With HSE06+D3, we obtain for tetragonal Bi₂OS₂ in P4/nmm, No. 129 (+2% equibiaxial strain in (001)) a cell length a of 4.006 Å, a lattice constant c of 13.75 Å, a density ρ of 7.496 g/cc, a nearest-neighbor distance averaged over all atoms of 2.502 Å, a shortest bond length from O to its first coordination sphere of 2.345 Å and a first-shell O bond distance (max.) of 2.345 Å. Measurements on unstrained Bi2OS2 (P4/nmm) find a = 3.961, c = 13.808 Å (powder XRD). Calculations on a neutral Pt vacancy in FePtPd2 in P4/mmm (32-atom cell) with BEEF-vdW yield a N(E) within ~0.4 eV of E_F of 0.989 states/eV per atom, a spin polarization near E_F of -48.22 %, a net magnetic moment of the simulation cell (spin only) of 33.3 Bohr magnetons and a largest local spin magnetic moment μ_spin of 3.225 Bohr magnetons. Calculations on the RuAl(110)/1L-GaTe junction with r2SCAN+rVV10 yield a work of separation without relaxation of 1.41 J m-2, an interfacial separation d_int of 2.54 Å, a work function Φ of the contact of 4.88 eV and a shift of the vacuum level caused by the 2D overlayer of -0.538 eV. Calculations on orthorhombic AgInTe₂ in Amm2, No. 38 with LDA yield a computed band gap of 0.00 eV. Measurements on AgInTe2 (I-42d) find a band gap of 1.0 eV (bulk). With HSE06, we obtain for A15 W (uniaxial ε_[110] = +1%, ε_⊥ = 0) a computed band gap of 0.00 eV. As measured, unstrained W (β, Pm-3n) has a band gap of 0 eV (a metal, no gap). Calculations on orthorhombic La₂RhIn in Cmcm, No. 63 with r²SCAN yield a principal EFG component V_zz at the La site of -6.43 ×10²¹ V/m², an electric field gradient asymmetry η at the lanthanum nucleus of 0.79, an absolute value of the nuclear quadrupole coupling constant of lanthanum of 32.0 MHz, a frequency of the uppermost La NQR line of 6.40 MHz, a principal EFG component V_zz at the Rh site of -21.3 ×10²¹ V/m² and an electric field gradient asymmetry η at the rhodium nucleus of 0.04. With r²SCAN, we obtain for a vacancy of Hf next to a vacancy of O in HfZrO4 in Pc (an ordered alloy) (remark: v_Hf–v_O(-4) may not be converged; v_Hf can rearrange into a lower defect) a binding energy E_b (energy released on pairing) for (V_Hf–V_O)⁻⁴ formed from V_Hf⁻⁴ + V_O⁰ of 0.31 eV. Calculations on ScCo6P4 in P-6m2 with r²SCAN yield a cell volume per atom of 11.3 Å3/atom. Calculations on Ag5In2F12 in C2/m with r²SCAN yield a maximum sphere-projected spin moment of 0.37 Bohr magnetons. Calculations on tetragonal Ba₂Zn₂SbAsF₂ in P4mm, No. 99 with r²SCAN yield a bulk modulus K of 51 GPa. With r²SCAN, we obtain for orthorhombic Ti₂NbIn in Cmcm, No. 63 a ħω_p (intraband, unscreened) of 2.82 eV, a minimum unscreened plasma energy over polarizations of 2.71 eV, a lowest plasmon energy of 16.37 eV, a solar absorptivity of the opaque material of 42 %, a visible transmittance T_vis at a film thickness of 10 nm of 21 % and a spectral width of the indefinite-permittivity range of 0.00 eV. With r²SCAN, we obtain for rhombohedral InGeTe₂ in R3̄m, No. 166 (+1% strain applied along the [11̄00] axis) a min. optical phonon freq. at Γ (imag. as negative) of 21.45 1/cm. With PET-OMat-S+D3(BJ) (machine-learned potential), we obtain for rhombohedral In₄PAsSb₂ in R3m, No. 160 (remark: metallic, and in good metals electrons carry most of the heat; the lattice part leaves out scattering by electrons, so may be too high) a min. optical phonon freq. at Γ (imag. as negative) of 22.82 1/cm, a mean κ_lat (T = 300 K) of 5.356 W/(m·K), a lattice thermal conductivity perpendicular to the c axis at 300 K of 6.061 W/(m·K), a lattice thermal conductivity parallel to c (300 K) of 3.947 W/(m·K) and a mean κ_lat of the monoisotopic crystal at T = 300 K of 5.367 W/(m·K). Calculations on BaLa2Ag3 in P4/mmm with r²SCAN yield a 11 component of the elastic stiffness tensor in Voigt notation of 56.5 GPa, a 12 component of the elastic stiffness tensor in Voigt notation of 35.1 GPa, a 13 component of the elastic stiffness tensor in Voigt notation of 33.3 GPa, a 33 component of the elastic stiffness tensor in Voigt notation of 63.6 GPa, a 44 component of the elastic stiffness tensor in Voigt notation of 16.2 GPa and a 66 component of the elastic stiffness tensor in Voigt notation of 21.2 GPa. Calculations on the barytocalcite BaCa(CO₃)₂(101̄) surface (O-terminated, with BaCO beneath, from the bulk band edges) with HSE06 yield a valence band maximum below the vacuum level of 6.71 eV. Calculations on Sc4GeSeS2 in P2/m with r²SCAN yield an average Bader volume of Sc of 11.1 Å3, an average Bader volume of Ge of 29.1 Å3, an average Bader volume of Se of 28.4 Å3 and an average Bader volume of S of 25.9 Å3. Calculations on BaBiBS4 in C2/m with GW (G0W0@r2SCAN) yield a computed band gap of 3.24 eV. When it is measured, the band gap is 2.34 eV (experimental value quoted from Geng et al.). Calculations on W2Mo in Cmcm with r²SCAN yield a net magnetic moment μ of 0.00 μB per atom. With r²SCAN, we obtain for orthorhombic FeB₂ in Pnma, No. 62 an a-axis lattice thermal conductivity at 300 K (r2SCAN, phonon BTE) of 50.58 W/(m·K), a κ_lat,b (300 K, BTE, r2SCAN) of 57.00 W/(m·K), a c-axis lattice thermal conductivity at 300 K from the Boltzmann transport equation with r2SCAN of 51.62 W/(m·K), a phonon mean free path at 50% cumulative lattice thermal conductivity at 300 K (BTE, r2SCAN) of 79.5 nm, a Tr(κ_L)/3 of the isotopically pure material at 300 K (BTE, r2SCAN functional) of 55.85 W/(m·K) and a proportion of heat-carrying phonon scattering due to four-phonon interactions in an r2SCAN BTE calculation at 300 K of 2.3 %. Calculations on LaNi12 in I4/mmm with r²SCAN yield a spontaneous magnetization of 0.52 T and a spin polarization ratio at the Fermi level of -70 %. Calculations on La2Pd4Zn3Al in P-4m2 with r²SCAN yield a free-carrier plasma frequency of 4.08 eV, a √⟨v_F²⟩ of 4.93 ×10⁵ m/s, an electrical resistivity times electron MFP of 15.4 ×10⁻¹⁶ Ω m², a min. plasma freq. of 3.16 eV, a maximum Drude plasma frequency of 4.47 eV and a product of resistivity and electron mean free path along the most favourable axis of 12.5 ×10⁻¹⁶ Ω m². Calculations on monoclinic Al₂Sn₂Se₅ in C2/m, No. 12 with r2SCAN+rVV10 yield a m_h* along a of 0.40 m_0 and a hole mass along the b-axis of 1.3 m_0. Calculations on cubic CoAl₂ in Fm3̄m, No. 225 (fixed PtAl₂ cell) with r2SCAN+rVV10 yield a net magnetic moment μ of 0.00 μB per atom. Calculations on monoclinic CrSb(SeO₃)₄ in P2₁/c, No. 14 with r2SCAN+U shifted to the HSE06 gap yield a static index of refraction (electronic only) of 1.87, an ε_∞ of 3.52, a refractive index n (λ = 589 nm) of 1.91, a birefringence in the long-wavelength limit of 0.008, a 589 nm birefringence of 0.009 and an Abbe number of 34. With r2SCAN+U, we obtain for Ce2SeF4 in R-3m a shear elastic modulus of 44.5 GPa, an elastic modulus of 116 GPa, a Poisson's ratio ν of 0.31, a density ρ of 6.29 g/cc, a hydrostatic bulk modulus of 99.8 GPa and an A^U of 0.58. With HSE06, we obtain for cubic Fe₂GaGe in Fm3̄m, No. 225 a computed band gap of 0.00 eV. Calculations on orthorhombic SrH₂Cl₄ in Fdd2, No. 43 with r²SCAN yield a shear elastic modulus of 3 GPa and an elastic modulus of 9 GPa. Calculations on Au2MnAl in P4/mmm with r²SCAN yield a computed band gap with SOC of 0.00 eV. With r2SCAN+rVV10, we obtain for monoclinic Ag₂MoO₂F₄ in C2/m, No. 12 an average electron effective mass of 5.90 m_0. Calculations on corundum-type Mg4Ta2O9 in P-3c1 with Boltzmann equation in the hybrid HSE06 yield a ratio of coherences' conductivity κ_C to total lattice thermal conductivity at 300 K (Boltzmann equation, HSE06) of 7.68 %, a κ_ph anisotropy ratio (max/min, 300 K, HSE06-BTE) of 1.14, a lattice contribution to the thermal conductivity at 300 K, minimized over direction (Boltzmann equation, HSE06 hybrid functional) of 6.86 W/(m·K), an average fractional linewidth Γ/ω at T = 300 K from the HSE06 phonon BTE of 1.73 %, an average κ_L at 300 K (HSE06, BTE) of 7.19 W/(m·K) and a HSE06 mean lattice thermal conductivity κ_lat at 300 K including boundary scattering in 20 nm grains of 2.58 W/(m·K). Calculations on cubic Cs₂AgGaF₆ in Fm3̄m, No. 225 with r2SCAN + SOC yield a r²SCAN bandgap including SOC of 3.36 eV. With r2SCAN+rVV10, we obtain for amorphous zirconium silicon titanium hafnium oxide (Zr₀.₃₃Si₀.₃₁Ti₀.₁₉Hf₀.₁₇O₂) (remark: a learned potential made the glass) an electronic dielectric constant of 3.86 and a static permittivity ε_s of 14.8.